First-principles data

Zn6Mn2Ge in C2/m by r2SCAN meta-GGA → E_form 0.0 eV/atom
NaC2H3N4·2H2O in P-1 by r2SCAN+rVV10 → E_form -0.6 eV/atom
PtCoLa2Ge4 in Amm2 by DFT (PBEsol) → E_form -0.9 eV/atom
Ca3BN3 in P6_3/m by HSE06 hybrid DFT → E_form -1.0 eV/atom
Co2MnGe0.25Sn0.75 in Fm-3m, random-alloy phase by r2SCAN meta-GGA → E_form -0.2 eV/atom
Mg5Pt3 in Cmmm by PET-OMat-S (machine-learned potential) → E_form -0.7 eV/atom
WIn2TlF8 in C2/m by r2SCAN+U → E_form -2.3 eV/atom
Fe4MnTi in P3m1 by r2SCAN meta-GGA → E_form 0.0 eV/atom
Na2HoMoO4(PO4) in Ibca by r2SCAN meta-GGA → E_form -2.7 eV/atom
Mn4YLaSi4 in P4/mmm by r2SCAN meta-GGA → E_form -0.6 eV/atom
AgSbTe in Pnma by r2SCAN meta-GGA → E_form -0.1 eV/atom
CdCuAgSiSe4 in I-4 by r2SCAN meta-GGA → E_form -0.5 eV/atom
Bi2AuBa6I3 in C2/m by r2SCAN+rVV10 → E_form -1.4 eV/atom
AlPt4Mg3 in P4/mmm by r2SCAN meta-GGA → E_form -1.0 eV/atom
MnNi5 in Amm2 by HSE06 hybrid DFT (remark: doubtful: it includes the strain energy of another functional's geometry) → E_form -0.1 eV/atom
Ba2S3 in Cm by r2SCAN+rVV10 → E_form -1.9 eV/atom
Ge3TeSe2 in P-3m1 by r2SCAN+rVV10 → E_form -0.2 eV/atom
BeCaPF in P4/nmm by r2SCAN meta-GGA → E_form -2.1 eV/atom
CsCl-type TlBr in Pm-3m by optB88-vdW → E_form -0.9 eV/atom [experiment: formation enthalpy = -41.5 kcal/mol (298 K)]
LaGe2Al2 in I4/mmm by SCAN (remark: doubtful: it includes the strain energy of another functional's geometry) → E_form -0.5 eV/atom
Ru7Al in Fm-3m by HSE06 hybrid DFT (remark: doubtful: it includes the strain energy of another functional's geometry) → E_form 0.1 eV/atom
Pt2TlSe3 in P-3m1 by r2SCAN meta-GGA → E_form -0.5 eV/atom
Y2HfIn3 in P4/mmm by PET-OMAD-S (machine-learned potential) → E_form -0.4 eV/atom
Fe2CoSe4 in C2/m by r2SCAN meta-GGA → E_form -0.3 eV/atom
La3N2S in P-3m1 by r2SCAN meta-GGA → E_form -1.9 eV/atom
Cs2HPO3 in Pnma by r2SCAN meta-GGA → E_form -2.0 eV/atom
Sn3ZrSSe7 in P3m1 by PET-OMat-S+D3(BJ) (machine-learned potential) → E_form -0.6 eV/atom
skutterudite IrSb3 by vdW-DF2 → E_form -0.2 eV/atom [experiment: formation enthalpy = -182 kJ/mol, or -0.4716 eV/atom (powder, high-temperature direct synthesis calorimetry)]
Rh3Sc2Ca in P4/mmm by HSE06 hybrid DFT → E_form -1.0 eV/atom
Al4In4P3As5 in Cm by r2SCAN+D3(BJ)-ATM → E_form -0.5 eV/atom
Rh4Mn in I4/m by r2SCAN meta-GGA → E_form -0.2 eV/atom
InHg2AgTe4 in I-42m by PET-OMat-S+D3(BJ) (machine-learned potential) → E_form -0.1 eV/atom